{"formula": "Ga6N5P", "sg": "R3", "case": "neutral N vacancy (site 3 of 3), 24-atom cell", "xc": "DD-RSH-CAM", "remark": "doubtful: the moment doesn't fit the electron count, so bands are partly filled on this k-mesh", "calculated width of the largest electronic gap close to EF [eV]": 1.745, "calculated highest occupied to lowest unoccupied eigenvalue gap [eV]": 0.000, "total magnetic moment per cell [μ_B]": 0.750, "highest spin magnetic moment among all atomic sites [μ_B]": 0.184}
{"formula": "fergusonite LaNbO4", "sg": "C2/c", "xc": "DD-RSH-CAM", "calculated width of the largest electronic gap close to EF [eV]": 6.631, "calculated highest occupied to lowest unoccupied eigenvalue gap [eV]": 6.631, "expt.": "band gap 4.35 eV (monoclinic fergusonite, powder, UV-vis diffuse reflectance)"}
{"formula": "half-Heusler GdNiBi", "case": "neutral Oᵢ defect, supercell of 24 atoms", "xc": "CAM-B3LYP", "calculated width of the largest electronic gap close to EF [eV]": 2.335, "calculated highest occupied to lowest unoccupied eigenvalue gap [eV]": 2.335, "total magnetic moment per cell [μ_B]": 56, "highest spin magnetic moment among all atomic sites [μ_B]": 7.069}
{"formula": "Al2 Ga1 N7 Sc4", "sg": "Cm, monoclinic", "case": "neutral V(N) defect (site 3 of 7), supercell of 28 atoms", "xc": "HSE06", "calculated width of the largest electronic gap close to EF [eV]": 0.556, "calculated highest occupied to lowest unoccupied eigenvalue gap [eV]": 0.000}
{"formula": "In2 O6 Si1 Zn1", "sg": "R3̄, rhombohedral", "case": "Sn(Si) defect, 1 of 4 replaced", "xc": "evGW@r²SCAN", "calculated width of the largest electronic gap close to EF [eV]": 3.357, "calculated highest occupied to lowest unoccupied eigenvalue gap [eV]": 3.357}
{"formula": "alpha-germanium", "xc": "HSE06", "calculated width of the largest electronic gap close to EF [eV]": 0.924, "calculated highest occupied to lowest unoccupied eigenvalue gap [eV]": 0.924}
{"formula": "Ag2 F7 In1 Mg1", "sg": "Imma, orthorhombic", "case": "Hg(In) defect, 1 of 4 replaced", "xc": "HSE06", "calculated width of the largest electronic gap close to EF [eV]": 2.661, "calculated highest occupied to lowest unoccupied eigenvalue gap [eV]": 0.194, "total magnetic moment per cell [μ_B]": 1, "highest spin magnetic moment among all atomic sites [μ_B]": 0.537}
{"formula": "As1 Cd3 I3", "sg": "Pm, monoclinic", "case": "Ge(As) defect, 1 of 4 replaced", "xc": "DD-r²SCANH", "remark": "doubtful", "calculated width of the largest electronic gap close to EF [eV]": 0.978}
{"formula": "Hf1 Mg1 O6 Y2", "sg": "P2₁/c, monoclinic", "case": "N(O) defect (site 3 of 3), 1 of 24 replaced", "xc": "HSE06", "calculated width of the largest electronic gap close to EF [eV]": 3.098, "calculated highest occupied to lowest unoccupied eigenvalue gap [eV]": 2.653, "total magnetic moment per cell [μ_B]": 1, "highest spin magnetic moment among all atomic sites [μ_B]": 0.721}
{"formula": "CuInSiO4", "sg": "Imma", "xc": "HSEsol", "calculated width of the largest electronic gap close to EF [eV]": 1.622, "calculated highest occupied to lowest unoccupied eigenvalue gap [eV]": 1.622}
{"formula": "O7 P2 V1", "sg": "C2/c, monoclinic", "case": "Fe(V) defect, 1 of 4 replaced", "xc": "r²SCANh", "remark": "doubtful", "calculated width of the largest electronic gap close to EF [eV]": 1.152}
{"formula": "MgGeAs₂ (magnesium germanium arsenide)", "sg": "I4̄2d, tetragonal", "xc": "r²SCAN+D3(BJ)", "calculated width of the largest electronic gap close to EF [eV]": 1.192, "calculated highest occupied to lowest unoccupied eigenvalue gap [eV]": 1.192}